orthorhombic CsPtNpO6 (space group Imma) was studied in r²SCAN, where its states at Fermi level with spin-orbit coupling equals 0.60 per eV per atom.

Within HSE, the (20-1) surface of Ag2Ga2TeSe3 (space group C2) (ending in Se over Ga, from the bulk band edges) is found to have a surface ionization energy of 5.86 eV.

Within r2SCAN+rVV10, triclinic C18H18N8Pd (space group P-1) is found to have an energy above hull of 184 meV/atom, a cohesive energy of 4.99 eV/atom and a density of 1.84 g/cm³.

orthorhombic Y4SnTe3 (space group Cmmm) was studied in r2SCAN+rVV10, where its elastic constant (C11) equals 109 GPa, its elastic constant (C12) equals 15.9 GPa, its elastic constant (C13) equals 64.3 GPa, its elastic constant (C22) equals 157 GPa, its elastic constant (C23) equals 17.3 GPa and its elastic constant (C33) equals 110 GPa.

rhombohedral vanadium diboride (space group R-3m) was studied in vdW-DF-cx, where its density of states within about 0.2 eV of the Fermi level equals 0.198 states/eV per atom.

monoclinic ordered In0.4Al0.6P0.8Sb0.2 (space group Cm) was studied in HISS, where its calculated band gap equals 2.02 eV.

Within r²SCAN, Ag2Te (space group P4/nmm) is found to have a states at Fermi level with spin-orbit coupling of 0.07 per eV per atom.

Within r²SCAN, rhombohedral MgNi4P2 (space group R-3m) is found to have a mean Bader charge (Mg) of 1.65 e, a mean Bader charge (Ni) of -0.06 e and a mean Bader charge (P) of -0.70 e.

rhombohedral Hf2FeAl3 (space group R-3m) was studied in r2SCAN with spin–orbit coupling, where its orbital moments (spins along c, Fe) equals 0.098 μB and its orbital moments (spins along a, Fe) equals 0.078 μB.

In experiments on MoSeS (P3m1), the band gap is 1.96 eV (film, 1 layer, 13 K, scanning tunnelling spectroscopy). hexagonal molybdenum sulfide selenide (space group P-6m2) was studied in r2SCAN+rVV10, where its calculated band gap equals 0.65 eV.

orthorhombic ordered SnS0.5Se1.5 (space group Pmn21) was studied in r2SCAN+D3(BJ), where its volume equals 25.5 Å³/atom.

Within DFT-LDA, cubic platinum ditelluride (space group Pa-3) (remark: doubtful: it includes the strain energy of another functional's geometry) is found to have an energy relative to the octahedral (1T) structure of 132.3 meV/atom.

hexagonal LaBr3(10-10) contacted by orthorhombic Cu2GeTe3(121) was studied in r2SCAN+rVV10 with HSE06 band edges (remark: this method failed a lab check: a barrier's change between two metals on one substrate), where its electron barrier equals 1.94 eV and its hole barrier equals 2.47 eV.

Li6TeS2 (space group P3112) was studied in DD-RSH-CAM, where its calculated band gap by DD-RSH-CAM equals 4.34 eV.

Within r2SCAN+rVV10, the (001) surface of AlSbTe (space group Pnma) is found to have a surface ionization energy of 5.55 eV.

Ti2NiPd (space group P4mm) was studied in r²SCAN, where its lowest optical phonon at the zone centre (negative if imaginary) equals 132.3 cm⁻¹.

orthorhombic Pt3InSb2 (space group Cmcm) was studied in r²SCAN, where its colour CIELAB (L*) equals 82, its colour CIELAB (a*) equals -2, its colour CIELAB (b*) equals 4 and its colour CIELAB (C*) equals 5.

Within r2SCAN+rVV10, Cs2TlCl4 (space group I4/mmm) is found to have a nearest neighbours (Tl–Cl) of 2.69 Å and a nearest neighbours (Cs–Cl) of 3.38 Å.

Within r²SCAN, triclinic Pd7Ag4Au (space group P-1) is found to have a states at the Fermi level of 0.65 per eV per atom.

Within r²SCAN, tetragonal Rb4Ag3F10 (space group I4/mmm) is found to have an elastic constant (C11) of 82.5 GPa, an elastic constant (C12) of 28.6 GPa, an elastic constant (C13) of 41.7 GPa, an elastic constant (C33) of 85.5 GPa, an elastic constant (C44) of 13.8 GPa and an elastic constant (C66) of 14.2 GPa.

Nb12Bi3Sb (space group Pmmm) was studied in r²SCAN, where its energy of formation equals -0.12 eV/atom.

rhombohedral LiTaMo2O6 (space group R3) was studied in r2SCAN+U shifted to the HSE06 gap, where its onset of direct absorption at 1 per μm equals 2.77 eV, its calculated onset above band gap equals 0.16 eV, its onset of direct absorption at 10 per μm equals 3.11 eV, its direct absorption at 589 nm equals 0.00 per μm and its efficiency of an ideal solar cell 0.5 μm thick by direct absorption equals 6.8 %.

orthorhombic V6MoAl (space group Amm2) was studied in r²SCAN (remark: metallic, and in good metals electrons carry most of the heat), where its bulk over shear modulus equals 3.78, its longitudinal sound speed equals 6.32 km/s, its transverse sound speed equals 2.79 km/s, its mean sound speed equals 3.15 km/s, its Debye temperature equals 392 K and its minimum lattice thermal conductivity equals 1.2 W/(m K).

tetragonal RuPdNi2 (space group P4/mmm) (fixed MnPdNi2 cell) was studied in HISS (remark: doubtful: the cells may be in different spin or electronic states, so their differences needn't come from the stated change; without LO-TO splitting), where its top optical phonon equals 228 cm-1.

tetragonal Y2TaRu5B2 (space group P4/mbm) was studied in r²SCAN, where its electrons per atom (filled shells, Y 4d) equals 2.1, its band centre from the Fermi level (filled shells, Y 4d) equals -2.44 eV, its electrons per atom (filled shells, Ta 5d) equals 3.7, its band centre from the Fermi level (filled shells, Ta 5d) equals -2.60 eV, its electrons per atom (filled shells, Ru 4d) equals 7.3 and its band centre from the Fermi level (filled shells, Ru 4d) equals -2.27 eV.

Within r²SCAN, CsZn2(BO3)F2 (space group R32) is found to have a calculated band gap of 4.10 eV.

Within MS-PBEl, a Sc_Pt⁰ center in trigonal CaScPt2Ga2 (space group P-3m1) (relative to the pure elements, supercell of 36 atoms) (remark: doubtful: it includes the strain energy of another functional's geometry) is found to have a defect formation energy of 2.67 eV.

Within r2SCAN+U, trigonal LiMnPuO6 (space group P-31c) is found to have a net moment of 0.44 μB/atom.

Within HSE06 with spin–orbit coupling, holes in BaYCuTe2S (space group Cmcm) is found to have a Seebeck coefficient at 300 K (doping 1e+18 per cm³) of 406 μV/K, a Seebeck coefficient at 300 K (doping 1e+19 per cm³) of 223 μV/K, a Seebeck coefficient at 300 K (doping 1e+20 per cm³) of 111 μV/K and a Seebeck coefficient at 300 K (doping 1e+21 per cm³) of 27 μV/K.

Within DD-RSH-CAM, a F_Se center in triclinic ordered Sb2Se0.75S2.25 (space group P-1) (crystallographic site 2i, (x, y, z) = (0.27, 0.3, 0.29)) is found to have a transition level above valence band (+1/-1) of 1.24 eV and a transition level below conduction band (+1/-1) of 0.42 eV.

Sr4HgAl6O14 (space group I-42m) was studied in r²SCAN, where its energy of formation equals -3.02 eV/atom.

tetragonal NaTl2Cu2F7 (space group I4/mmm) was studied in r²SCAN, where its net moment equals 0.00 μB/atom.